Within DFT-r2SCAN, the (01-12) surface of Ba3(PO4)2 (space group R-3m) (ending in BaO over O, from the bulk band edges) is found to have a surface ionization potential of 5.52 eV. Within r2SCAN+rVV10, the (101̄1) Br6 Ca1 Rb4 surface (space group R3̄c) (top layer Br, then 2 Rb, from the bulk band edges) is found to have a surface ionization potential of 5.98 eV. Within DFT-PBEsol, the (010) surface of Cd3Zn2S3Te2 (space group Cm) (8.3 Å film) is found to have a surface ionization potential of 5.67 eV. Within r2SCAN+rVV10, the (100) surface of rock-salt BaTe (space group Fm-3m) is found to have a surface ionization potential of 4.52 eV. In experiments on BaTe (cubic, Fm-3m), the surface ionisation energy is 4.8 eV (298 K, photoelectric threshold). Within DFT-HSE06, the (101) chalcopyrite MgGeSb₂ surface (top layer a half-occupied layer of Sb, then Mg, from the bulk band edges) is found to have a surface ionization potential of 4.53 eV. Within DFT-HSE06, the (100) Bi2 O9 W2 surface (space group Pbcn) (top layer a half-occupied layer of O, then O and W, from the bulk band edges) is found to have a surface ionization potential of 8.83 eV. Within r2SCAN+rVV10, the (001) surface of InGaAlSb3 (space group Imm2) (ending in Sb over Ga, Sb and Al, from the bulk band edges) is found to have a surface ionization potential of 5.28 eV. Within DFT-HSE06, the (110) Mg1 Mn1 O6 Y2 surface (space group C2/m) (top layer a half-occupied layer of Mg, then O, from the bulk band edges) is found to have a surface ionization potential of 5.54 eV. the (110) TiO₂-II surface (space group Pbcn) (top layer O, then Ti, from the bulk band edges) was studied in DFT-HSE06, where its surface ionization potential equals 8.03 eV. When TiO2 (P42/mnm) is measured, the surface ionisation energy is 8 eV ((110) face). Within r2SCAN+rVV10, the (110) Ag1 O12 P3 Pd1 Zn3 surface (space group C2/c) is found to have a surface ionization potential of 5.37 eV. the (010) Bi1 Cs1 Sn1 surface (space group C222₁) was studied in DFT-r2SCAN, where its surface ionization potential equals 3.30 eV. Within r2SCAN+D3(BJ), a two-dimensional (2D) nanosheet of P1 S2 Se1 Zn1 (space group C2/m) (1-layer slab) is found to have a surface ionization potential of 6.09 eV.